{"formula": "ZnSc5S8", "sg": "F-43m", "xc": "r2SCAN", "unscreened plasma energy of free electrons [eV]": 2.05, "lowest plasmon [eV]": 0.84, "width of clear window above plasmon [eV]": 0.00, "sunlight absorbed by an opaque piece [%]": 79, "daylight through a 10 nm film [%]": 88, "mean interband ε2 from 800 to 2500 nm": 0.69}
{"formula": "SrHg2F8", "sg": "I422", "xc": "r2SCAN", "highest phonon frequency [cm-1]": 509, "highest longitudinal phonon frequency at gamma [cm-1]": 508, "mean phonon frequency [cm-1]": 217, "Debye temperature of the mean phonon frequency [K]": 416, "widest phonon gap [cm-1]": 93, "zero point energy [meV/atom]": 40.3}
{"formula": "LiAg2PS4", "sg": "I-42m", "case": "N_S center, at the defect's most favorable μ limit", "xc": "r²SCAN with HSE06 band edges", "remark": "further charges may be stable", "formation energy with Fermi level at valence band top (charge -1) [eV]": 3.29}
{"formula": "La21.9Al20.2O47.5N10.4 glass", "xc": "r²SCAN+rVV10", "remark": "a learned potential made the glass", "harmonic heat capacity (500 K) [J/(g K)]": 0.492, "harmonic heat capacity (600 K) [J/(g K)]": 0.509}
{"formula": "P6222 NbGe2(0001) on R-3m Sr3V2O8(0001)", "xc": "r²SCAN+rVV10", "shortest distance across [Å]": 2.19, "interface dipole [eV]": 3.09}
{"formula": "Fm-3m Ni(100) grown on Fm-3m BaO(100)", "xc": "r²SCAN+rVV10", "remark": "this method failed a lab check: work of separation", "work of separation [J/m²]": 1.03}
{"formula": "Np(HPO3)2", "sg": "C2/m", "xc": "r²SCAN+rVV10", "electron mass (along b) [m_e]": 3.3}
{"formula": "rhombohedral perovskite CsGeI3", "xc": "HSE06", "calculated band gap [eV]": 1.09, "measured": "band gap 1.6 eV"}
{"formula": "KTeOF3", "sg": "P42/n", "xc": "r²SCAN shifted to the HSE06 gap", "onset of direct absorption at 1 per μm [eV]": 5.93, "calculated onset above band gap [eV]": 0.20, "onset of direct absorption at 10 per μm [eV]": 6.15, "direct absorption at 589 nm [per μm]": 0.00, "efficiency of an ideal solar cell 0.5 μm thick by direct absorption [%]": 0.0}
{"formula": "NaHCl2", "sg": "R-3m", "xc": "r²SCAN shifted to the HSE06 gap", "onset of direct absorption at 1 per μm [eV]": 6.84, "calculated onset above band gap [eV]": 0.04, "onset of direct absorption at 10 per μm [eV]": 7.43, "direct absorption at 589 nm [per μm]": 0.00, "efficiency of an ideal solar cell 0.5 μm thick by direct absorption [%]": 0.0}
{"formula": "CaPd2Sb", "sg": "Pnma", "xc": "r2SCAN", "unscreened plasma energy of free electrons [eV]": 2.48, "least unscreened plasma energy over polarisations [eV]": 1.96, "lowest plasmon [eV]": 11.86, "sunlight absorbed by an opaque piece [%]": 52, "daylight through a 10 nm film [%]": 25, "width of hyperbolic range [eV]": 0.00}
{"formula": "C5H3ClN2O2", "sg": "P1", "case": "at 4 GPa", "xc": "CAM-B3LYP", "calculated band gap [eV]": 6.29}